formula  symmetry  theory  result  measured
cubic NiRuAl2  Fm-3m, #225  r2SCAN  density 7.11 g/cm³; energy above competing phases 45 meV/atom; cohesive energy 5.27 eV/atom; states at Fermi level 0.40 per eV per atom  -
tetragonal AgGaSiSe4  I-4, #82  r2SCAN  density 4.98 g/cm³; cohesive energy 3.46 eV/atom  AgGaSiSe4 (orthorhombic): density = 5.003 g/cm³ (180 K, calculated from X-ray cell)
cubic Cs3ScCl6  Fm-3m, #225  PBE  density 2.82 g/cm³; energy above competing phases 38 meV/atom; cohesive energy 3.60 eV/atom  -
LaCu2  P6/mmm  PBEsol  density 7.434 g/cm³; mean distance to the nearest neighbour 2.679 Å; lattice constant a 4.276 Å; lattice constant c 3.753 Å; mean distance from the Cu site to its 3 nearest neighbours 2.469 Å  a = 4.346, c = 3.807 Å (diffraction)
Ba3In2UO9  P-3m1  r2SCAN  density 7.31 g/cm³; energy above competing phases -25 meV/atom; cohesive energy 5.63 eV/atom  -
tetragonal Sr2Sb  I4/mmm, #139  r2SCAN  density 4.35 g/cm³; cohesive energy 3.10 eV/atom; states at Fermi level 0.282 per eV per atom  -
UNI  P4/nmm  r2SCAN+rVV10  density 8.75 g/cm³; energy above competing phases -147 meV/atom; cohesive energy 5.72 eV/atom; states at Fermi level 0.48 per eV per atom  -
ReSbO6  R-3  r2SCAN  density 6.90 g/cm³; energy above competing phases 45 meV/atom; cohesive energy 4.89 eV/atom  -